formula  symmetry  system  experiment  method  remark  result
stannic selenite  P21/c  -  density 4.68 g/cm³ (β, monoclinic, single crystal, calculated from X-ray cell)  DFT (r2SCAN)  -  ρ 4.57 g cm⁻³; formation energy ΔE_cp relative to the most competing phases -43 meV per atom; cohesive energy 3.95 eV atom⁻¹
otavite (cadmium(II) carbonate)  R-3c  -0.75% uniaxial strain along [0001]  unstrained CdCO3 (R-3c): volume 11.39 Å³/atom (diffraction)  DFT-PBEsol  -  mean atomic volume 11.4 Å3/atom
CsMgAlF6  Imma  -  -  DFT (r2SCAN)  -  mean atomic volume 14.1 Å3/atom
zinc-blende boron monophosphide  F-43m  +1% uniaxial strain along [111]  unstrained BP (F-43m): thermal conductivity 490 W/(m K) (295 K, time-domain thermoreflectance); unstrained BP (cubic, F-43m): thermal conductivity 500 W/(m K) (298 K); unstrained BP (zincblende, F-43m): thermal conductivity 4.6 W/(cm K)  DFT-PBEsol  -  softest optical mode frequency at q = 0 (negative if unstable) 797.9 cm^-1; directionally averaged lattice thermal conductivity κ_L at 300 K 476.7 W m⁻¹ K⁻¹; κ_ph(300 K) perpendicular to the c axis 483.1 W m⁻¹ K⁻¹; lattice thermal conductivity κ_L along c at 300 K 464.0 W m⁻¹ K⁻¹; average κ_L at 300 K (isotopically pure) 532.0 W m⁻¹ K⁻¹
PtCuAl3  P3m1  -  -  EAM (force field)  doubtful: it relaxed to a cell whose proportions differ from the given one's by over 8%  softest optical mode frequency at q = 0 (negative if unstable) 64.31 cm^-1
4H-SiC co-doped with Al (10^20.2 cm⁻³) and N (10^19 cm⁻³) and grown at 2200 °C with an anion share of 1  -  -  -  Ours   (r2SCAN)  -  log₁₀ of the hole density in cm⁻³ 19.72; decimal logarithm of the solubility in atoms per cubic centimetre 20.66; supersaturation (μ − μ_sat) -0.505 eV
magnesium fluorotitanate  R-3  -  -  DFT (r2SCAN)  -  computed VBM–CBM gap 5.36 eV
LuScW2N6  Pc  -  -  DFT (r2SCAN)  -  magnetic moment 0.00 Bohr magnetons per atom
PuOF2  Cmc21  -  -  r2SCAN+rVV10  -  E_f -3.77 eV atom⁻¹
RhNbO4  I41md  -  -  DD-r2SCANH with spin-orbit coupling  -  minimum direct energy gap less the fundamental gap with the dielectric-dependent hybrid DD-r²SCANH 0.02 eV
TiTa2NbCo8  R3m  -  -  RPBE  -  density of states within about 0.4 eV of the Fermi energy 1.409 states/eV per atom; spin polarization near E_F -6.88 %; largest atomic spin magnetic moment 0.232 μ_B
GaAl5N3As3  P3m1  -  -  MACE-MPA-0 (machine-learned potential)  without LO-TO splitting  ω_max(Γ) 726 cm^-1